formula & symmetry & system & functional & volume [Å³ per atom] & expt. \\
\hline
monoclinic Al2 B5 & C2/m & - & DFT (r2SCAN) & 8.9 & - \\
orthorhombic Al1 N4 Zr6 & Cmcm & - & r2SCAN+rVV10 & 14.3 & - \\
hexagonal Cu1 In6 Sb2 & P-6 & - & DFT (r2SCAN) & 25.9 & - \\
monoclinic C$_{16}$H$_{28}$CuN$_{2}$O$_{2}$ & C2/c & -2.25% biaxial strain in the (100) plane & r2SCAN+D4 & 8.5 & unstrained C16H28CuN2O2 (C2/c): volume = 9.14 Å³/atom (173 K, diffraction) \\
rhombohedral Ba7 O16 Sr8 V1 & R-3m & - & r2SCAN0 & 18.2 & - \\
orthorhombic S1 Se2 Te1 Zn4 & Pmm2 & - & r2SCAN+D3(BJ)-ATM & 22.9 & - \\
tetragonal Ag1 Cu1 Ga1 In1 Se4 & I-4 & - & r2SCAN+rVV10 & 24.4 & - \\
cubic Ag1 Fr1 H2 & Fd-3m & - & DFT (r2SCAN) & 20.4 & - \\